Computed values

ZnGaSnBi3 (Imm2) by HSEsol → theoretical energy band gap 0.00 eV
tungsten disilicide (Pnma) by HSE06 hybrid DFT → theoretical energy band gap 0.00 eV [lab value: WSi2 (hexagonal, P6222): band gap = 0.4 eV (film, resistivity vs temperature)]
tin(IV) fluoride (I4/mmm) by HSE06 hybrid DFT → theoretical energy band gap 5.67 eV
ordered W0.25Mo0.75S0.25Se1.75 (P3m1), at 1.5 GPa by GFN1-xTB (tight binding) (remark: doubtful: it relaxed to a cell whose proportions differ from the given one's by over 8%) → theoretical energy band gap 0.66 eV
kesterite Cu2ZnGeS4 (I-4), on the r2SCAN structure by HLE17 → theoretical energy band gap 1.15 eV [lab value: band gap = 1.85 eV (kesterite, direct)]
AgPbUS4 (Imma) by r2SCAN+rVV10 → theoretical energy band gap 0.38 eV
Ca2SiSe4 (P2_1/m) by r2SCAN+rVV10 → theoretical energy band gap 2.26 eV
Na3RuO4 (C2/m) by HSE06 hybrid DFT → theoretical energy band gap 2.61 eV
Fe3Ni (P2/m) by r2SCAN meta-GGA → theoretical energy band gap 0.00 eV
VxTi1−xO2 (x = 0.25) (Pnma), disordered solid solution by HSE06 hybrid DFT → theoretical energy band gap 2.60 eV
Al6P2AsSb3 (P3m1), on the lattice of Ga6P2AsSb3 by evGW0@r2SCAN → theoretical energy band gap 1.14 eV
BiPtSe (P213) by HSE06 hybrid DFT → theoretical energy band gap 0.00 eV [lab value: BiPtSe (pyrite type): band gap = 0 eV (a metal, no gap)]
tetragonal strontium stannate (I4/mcm), -3% biaxial strain in the (001) plane by HSE06 hybrid DFT → theoretical energy band gap 4.07 eV [lab value: SrSnO3 (Pnma): optical gap = 3.88 eV (298 K, direct allowed, undoped sample, UV-visible absorption)]
Ba2AgB2Se6 (C2/m) by HSE06 hybrid DFT → theoretical energy band gap 0.00 eV
MnAl2Ge (Cmcm), spins alternating (001) planes by DFT-LDA → theoretical energy band gap 0.00 eV
Na2Cd3Cl8 (R-3m) by HSE06 hybrid DFT → theoretical energy band gap 5.03 eV
RuRh (Pmmn) by r2SCAN+SOC → theoretical energy band gap 0.00 eV
MgZnC (F-43m), 1 + 1 superlattice by PBEsol+D3 → theoretical energy band gap 0.79 eV
CsCa(N3)3·H2O (P-1) by HSE06 hybrid DFT → theoretical energy band gap 5.41 eV
ordered MgGe0.5Si0.5N2 (I-42m) by DFT (PBEsol) → theoretical energy band gap 2.07 eV
rhombohedral barium titanate, +2.25% uniaxial strain along [11-20] by Hartree-Fock → theoretical energy band gap 12.62 eV [lab value: unstrained BaTiO3 (tetragonal, P4mm): band gap = 3.3 eV]
rubidium calcium hydride (Pm-3m), +0.8% biaxial strain in the (001) plane by GW (G0W0 from PBE) → theoretical energy band gap 5.84 eV
α-PbO2-type tin dioxide (Pbcn), +2.4% biaxial strain in the (001) plane by HSE06 hybrid DFT → theoretical energy band gap 2.81 eV [lab value: SnO2 (Pbcn): band gap = 3.74 eV (film, optical transmission)]
SrPbSeO6 (P312), on the lattice of SrPbTeO6 by SCAN0 → theoretical energy band gap 3.40 eV